HSE12s predicts that CdLa3O in Pm-3m has a volume per atom of 26.5 A^3/atom.
DFT-r2SCAN predicts that Cu3Mo2O9 in P-1 has a volume per atom of 13.4 A^3/atom. In experiments on Cu3Mo2O9 (Pna21), the volume is 13.74 Å³/atom (diffraction).
r2SCAN+SOC gives BaTi2P2 in I4/mmm a volume per atom of 22.2 A^3/atom.
DFT-r2SCAN predicts that RhCu7 in Fm-3m has a volume per atom of 11.8 A^3/atom.
DFT-r2SCAN gives ErCo3P2 in Pmmn a volume per atom of 12.7 A^3/atom.
r2SCAN+U+rVV10 gives Fr3NaMn2Cl8 in P-3m1 a volume per atom of 32.4 A^3/atom.
SevenNet-0 (machine-learned potential) predicts that GaAl5SbAs5 in P3m1 (-4.5% (0001) biaxial strain) has a volume per atom of 23.1 A^3/atom.
DFT-r2SCAN predicts that Lu4B3C4 in P-1 has a volume per atom of 12.5 A^3/atom.